Simulation summary

compound  symmetry  system  method  remark  result  lab value
ordered CaCuP₀.₅As₀.₅  #187  -  PBEsol  -  lowest optical phonon at the zone centre (negative if imaginary) 92.23 cm⁻¹  -
K3Ce2EuO6  C2/m  -  r²SCAN+U  -  states at the Fermi level 1.01 per eV per atom  -
Mo₂Cs₃Cl₉  #194  -  r²SCAN+U+rVV10  -  elastic constant (C11) 31.5 GPa; elastic constant (C12) 11.3 GPa; elastic constant (C13) 7.6 GPa; elastic constant (C33) 28.8 GPa; elastic constant (C44) 7.0 GPa  -
GeZrO3  R3m  -  RPA@r²SCAN  -  formation energy -2.57 eV/atom  -
VCrFr₂S₄  #70  -  r²SCAN+rVV10  -  field gradient Vzz (V) -6.24 ×10²¹ V/m²; field gradient's asymmetry (V) 0.86; quadrupole coupling size (V) 7.85 MHz; highest NQR line (V) 1.55 MHz; field gradient Vzz (S) 1.88 ×10²¹ V/m²; field gradient's asymmetry (S) 0.44  -
Cu2Al3  P-3m1  neutral Cu vacancy, Cu-rich  r2SCAN  -  unrelaxed formation energy 0.97 eV; change of net moment 0.0 μB  -
Mg₆SrBa₅  #71  -  r2SCAN  -  interband ε2 (0.5 eV) 53; interband ε2 (0.75 eV) 36; interband ε2 (1 eV) 16; interband ε2 (1.25 eV) 9.5; interband ε2 (1.5 eV) 9.6; interband ε2 (2 eV) 13  -
NiTlKF₆  #163  -  r²SCAN+U  -  sizes of spin moments (with spin-orbit coupling, Ni) 1.75 μB; net spin moment (with spin-orbit coupling) 2.00 μB per formula unit  -
Tl2GeIBr3  I4mm  -  r²SCAN+rVV10  -  hole mass (in the ab plane) 0.090 m_e; hole mass (along c) 2.8 m_e  -
columbite-type cadmium metavanadate  -  -  r2SCAN  -  mean Bader charge (Cd) 1.45 e; mean Bader charge (V) 2.33 e; mean Bader charge (O) -1.02 e  -
C₁₈H₉Cl₃FeI₂  #2  -  r²SCAN+rVV10  -  volume 13.5 Å³/atom  -
C₁₂H₁₂F₄O₈Zn  #2  (1 1 0) slab, H-terminated, with H₃O₃ beneath, from the bulk band edges  r²SCAN+rVV10  -  surface ionization energy 6.23 eV  -
Ni₄Zr₃Si₄  #71  -  r2SCAN  -  unscreened plasma energy of free electrons 1.85 eV; least unscreened plasma energy over polarisations 1.17 eV; lowest plasmon 19.18 eV; sunlight absorbed by an opaque piece 47 %; daylight through a 10 nm film 24 %; width of hyperbolic range 0.00 eV  -
wurtzite magnesium telluride  -  hydrogen interstitial defect  the study of a defect (r²SCAN+rVV10, against HSE06's band edges)  -  defect's formation energy in mid-gap, under the growth that favours it 1.89 eV  -
PtAgIO₆  #163  -  r2SCAN  -  energy above hull 8 meV/atom; cohesive energy 3.36 eV/atom; density 7.28 g/cm³; formation energy with spin-orbit coupling -0.381 eV/atom  -
SnSr₂  #62  lithium interstitial defect, in the growth that favours it most  r²SCAN with HSE06 band edges  -  formation energy with Fermi level in mid gap 0.50 eV  -
B1 scandium(III) nitride  -  zinc-on-scandium substitution  r²SCAN with HSE06 band edges  -  transition level above valence band (0/-1) 0.00 eV; transition level below conduction band (0/-1) 0.92 eV  -
Ti₂AlNi₁₂CsO₁₈  #12  -  r²SCAN+U  -  mean surface energy of the equilibrium shape 0.62 J/m²; share of the equilibrium shape on its main form of face 62 %; flatness of the equilibrium shape 3.14; elongation of the equilibrium shape 1.07; sphericity of the equilibrium shape 0.69; formation energy of a 5 nm particle -1.668 eV per atom  -
ordered ZnSnSb₀.₅P₁.₅  #5  -  r²SCAN + SOC  The undoped crystal's own electrons and holes change the coefficient by 10 μV/K or more up to 10¹⁸ per cm³ at 900 K, and the second set's often at heavier doping and lower temperature too. Those values hang on the gap, and on giving electrons and holes the same relaxation time. r2SCAN usually makes a gap too narrow. HSE06 gives these bands a gap of 1.00 eV  undoped Seebeck coefficient with scattering by density of states (600 K) -517 μV/K; undoped Seebeck coefficient with scattering by density of states (900 K) -337 μV/K  -
CrP3O9  C2/c  -  r²SCAN+U  -  magnetic moment 0.00 μB/atom  -
CoSn-type PbRh  -  -  B3LYP  -  lattice constant a 5.799 Å; lattice constant c 4.523 Å  a = 5.678, c = 4.428 Å (diffraction)
VBeSi₂O₆  #15  -  r²SCAN+U  -  electron mass (along b) 0.46 m_e; electron mass (at 2° from [10−1]) 0.53 m_e; electron mass (at 20° from the normal to the ab plane) 0.61 m_e  -
OsTiSi  #46  -  r2SCAN  -  absorption of a small sphere in water (400 to 700 nm) 8.6 μm²/μm³; absorption of a small sphere in water (700 to 1350 nm) 3.4 μm²/μm³  -
Pb2Br3Cl  C2/m  -  r²SCAN+rVV10  -  volume 33.4 Å³/atom  -